Calculated properties

At the r2SCAN level, Ba3Ge15Si8 (Pm-3n) shows a calculated density of 4.85 g/cm3, a decomposition energy ΔE_d (compound minus competing phases) of 110 meV/atom, a cohesive energy of 4.01 eV/atom and a total density of states (TDOS) at E_F of 0.50 per eV per atom. At the SevenNet-l3i5 (machine-learned potential) level, antifluorite Mg2Si (-2.25% biaxial strain in the (001) plane, other dimensions held) shows a lowest Γ-point phonon frequency excluding acoustic modes (imaginary reported as negative) of 207.5 1/cm. According to r2SCAN, Pd8B (Pmmm) has a volume of 14.2 A^3/atom. At the PBEsol level, LiPd intermetallic (P-6m2) shows a lowest Γ-point phonon frequency excluding acoustic modes (imaginary reported as negative) of 191.3 1/cm, a 300 K lattice-scattering resistivity in the basal plane of 2.756 μΩ cm, a 300 K lattice-scattering resistivity along c of 9.647 μΩ cm, an electron-phonon coupling strength λ of 0.144 and a mean free path of electrons at 300 K of 32.19 nm. At the EAM (force field) level, hcp Zr (at 2 GPa) shows a lowest Γ-point phonon frequency excluding acoustic modes (imaginary reported as negative) of 82.79 1/cm. According to PBE against the same mixture, the magnesium beryllium selenide Mg3BeSe4 (I-42m) (compare: mixture) has a PBE decomposition energy E_d (compound minus competing-phase mixture) of 35 meV/atom. At the r2SCAN level, the lithium europium fluoride LiEuF3 (Pm-3m) shows a total magnetic moment per atom of 1.40 μB/atom. According to r2SCAN+rVV10, SrBNCl2 (P-3m1) has a volume of 21.1 A^3/atom. According to PBE, SrMnGe (P4/nmm) has a calculated density of 5.00 g/cm3, a decomposition energy ΔE_d (compound minus competing phases) of 79 meV/atom, a cohesive energy of 3.42 eV/atom and a total density of states (TDOS) at E_F of 0.10 per eV per atom. According to r2SCAN, the strontium nickel silicide SrNiSi2 (Cmcm) has a width of the energy window where the principal components of Re ε differ in sign of 0.00 eV, a C* of 5, a lightness in CIE L*a*b* colour space of 68, a color coordinate a* of 5, a CIE b* of 1 and a smallest principal plasma frequency ħω_p of 3.47 eV. When KTaO3 (Pm-3m) is measured, the Debye temperature is 311 K (single crystal). According to LAK, cubic perovskite KTaO3 has a Debye temperature Θ_D from the average sound velocity of 616.9 K. According to LDA, AgSb (P4/mmm) has a density of states within about 0.4 eV of the Fermi energy of 0.386 states/eV per atom. At the MACE-MPA-0 (machine-learned potential) level, the zirconium tantalum silicide ZrTaSi (Ima2) shows a lowest Γ-point phonon frequency excluding acoustic modes (imaginary reported as negative) of 69.39 1/cm. According to r2SCAN+rVV10, anti-Ruddlesden-Popper Ca4Sb2O (I4/mmm) has a shear modulus of 38 GPa and an elastic modulus (E) of 93 GPa. At the r2SCAN with spin-orbit coupling level, half-Heusler HfRhSb shows a spin-orbit split-off energy Δ_SO (r2SCAN) of 0.054 eV, a r²SCAN spin-splitting energy ΔE at the VBM of 15 meV, a CBM spin splitting (r2SCAN) of 3 meV, a CBM Rashba splitting parameter calculated with r²SCAN of 0.11 eV Å and a r²SCAN single-axis weight of the spin polarisation at the bottom of the conduction band of 50 %. According to PET-MAD-S 1.6 (machine-learned potential), LiZnN (F-43m) (at 10 GPa) has a lowest Γ-point phonon frequency excluding acoustic modes (imaginary reported as negative) of 388.0 1/cm, an isotropic average of the lattice thermal conductivity tensor at 300 K of 25.07 W/m-K and an orientation-averaged phonon thermal conductivity at 300 K for isotopically pure material of 32.55 W/m-K. According to HSE06, SI2 (P42nm) has a calculated bandgap energy of 0.86 eV. At the PBEsol against the same mixture level, Zn(OH)2·2H2O (C2) (compare: mixture) shows a formation energy with respect to competing phases (PBEsol) of 30 meV/atom. At the PBEsol+DMFT at 1200 K, paramagnetic level, the actinium technetium oxide Ac2TcO4 (I4/mmm) (double counting: following, kelvin: 1200) shows a gap in the paramagnetic DMFT spectral function of 0.3 eV, a largest screened local moment along one axis from paramagnetic DMFT of 2.6 Bohr magnetons and a largest single-axis instantaneous local moment from dynamical mean-field theory of 2.85 Bohr magnetons. Experimentally, ZnO (P63mc) has an electron mass of 0.27 m_e (wurtzite). At the WC level, wurtzite ZnO shows an electron effective mass of 0.15 m_0. According to PBEsol, the (001) surface of scheelite-type RbTcO4 (I41/a) (6.5 Å film) has a valence band maximum below the vacuum level of 7.43 eV. At the HSE06 level, Na2PtH4 (I4/mmm) (+1% biaxial strain in the (001) plane) shows a calculated minimum vertical band gap of 3.265 eV. When unstrained AuIn2 (Fm-3m) is measured, the resistivity is 6.3 μΩ cm (273 K). At the PBEsol level, fluorite-type AuIn2 (+1% biaxial strain in the (111) plane) shows a lowest Γ-point phonon frequency excluding acoustic modes (imaginary reported as negative) of 113.7 1/cm, a 300 K lattice-scattering resistivity in the basal plane of 8.004 μΩ cm, a 300 K lattice-scattering resistivity along c of 8.154 μΩ cm, an electron-phonon coupling strength λ of 0.407 and a mean free path of electrons at 300 K of 14.89 nm. At the PBEsol level, the lithium silver oxide LiAg7O4 (C2/m) shows a hole eff. mass (directional harmonic avg.) of 0.445 m_0. According to r2SCAN+rVV10, MgAl2O3(TeO3) (R-3) has a calculated density of 4.41 g/cm3, a decomposition energy ΔE_d (compound minus competing phases) of 117 meV/atom and a cohesive energy of 5.44 eV/atom. At the r2SCAN+rVV10 level, NaScTiO4 (Pnma) shows a volume of 11.0 A^3/atom. At the PBEsol with the coupling to phonons level, TiTaRu2 (Fm-3m) shows a Sommerfeld constant γ of 13.04 mJ/(mol K²). As measured, PtGa2 (Fm-3m) has a volume of 17.21 Å³/atom (diffraction). According to r2SCAN, CaF2-type PtGa2 has a volume of 17.4 A^3/atom. At the r2SCAN+rVV10 level, the thallium copper palladium chloride Tl2CuPdCl6 (P21/m) shows a total magnetic moment per atom of 0.00 μB/atom. According to r2SCAN, the lithium gallium bromide LiGaBr4 (Cmcm) has a static dielectric constant κ of 9.1. At the PET-OMat-S (machine-learned potential) level, WRuN (P4/nmm) shows an elastic tensor component C44 of 78.54 GPa, a ν (Hill average) of 0.312, a polycrystalline longitudinal sound velocity of 5.995 km s⁻¹, an isotropic aggregate V_S of 3.131 km s⁻¹ and a Debye temperature Θ_D from the average sound velocity of 460.0 K. According to a calculation of effective masses (r2SCAN on HSE06+D3's structure, without spin-orbit coupling), CaPb(BO3)2 (R-3) has an avg. m_h* of 2.62 m_0, a DOS effective mass of electrons m_de of 1.15 m_0, an effective electron mass m_n* in the direction of lowest mass of 0.74 m_0, a m*_e along the heaviest axis of 3.66 m_0, a vertical energy gap from the conduction band edge to the next band up of 4.57 eV and a valence-band DOS effective mass of 7.75 m_0.